Crystal & Symmetry & System & Functional & Volume per atom [Å³ per atom] & measured \\
\hline
Cs2TiBr6 & Fm-3m & - & HSEsol & 33.6 & - \\
Ti3Fe4Ru2Si3 & I4/mmm & - & r2SCAN meta-GGA & 12.0 & - \\
CdMnOF2 & I2_12_12_1, No. 24 & - & r2SCAN meta-GGA & 13.2 & - \\
NiAsSe & P2_13, No. 198 & - & PET-OMAD-S (machine-learned potential) & 16.1 & volume = 16.66 Å³/atom (diffraction) \\
InAlP2 & P3m1, No. 156 & - & DFT (PBEsol) & 22.8 & - \\
otavite (CdCO3) & - & - & DFT (PBE) & 12.1 & volume = 11.39 Å³/atom (diffraction) \\
Mg3NiAs2 & R3m & no spin & r2SCAN meta-GGA & 18.6 & - \\
TaNbAl6 & Cmmm, No. 65 & - & PET-OMAD-S (machine-learned potential) & 15.6 & - \\
YNi4B & P6/mmm & - & r2SCAN meta-GGA & 12.2 & - \\
Th3Rh2CdPb3 & P6_3mc, No. 186 & - & r2SCAN meta-GGA & 27.1 & - \\
defect chalcopyrite CdGa2Se4 & - & - & DFT (PBEsol) & 25.3 & volume = 25.28 Å³/atom (diffraction) \\
CsLiIn2Br6 & F-43m, No. 216 & - & r2SCAN meta-GGA & 31.6 & - \\
rock-salt NaCl & Fm-3m & - & DFT (PBEsol) & 21.8 & volume = 22.43 Å³/atom (diffraction) \\
Fe(OH)Cl & Pc, No. 7 & - & r2SCAN+rVV10 & 12.7 & - \\
BaSn5 & P6/mmm & - & DFT (PBE) & 33.4 & - \\
La2TiAl3 & R-3m, No. 166 & - & r2SCAN meta-GGA & 23.0 & - \\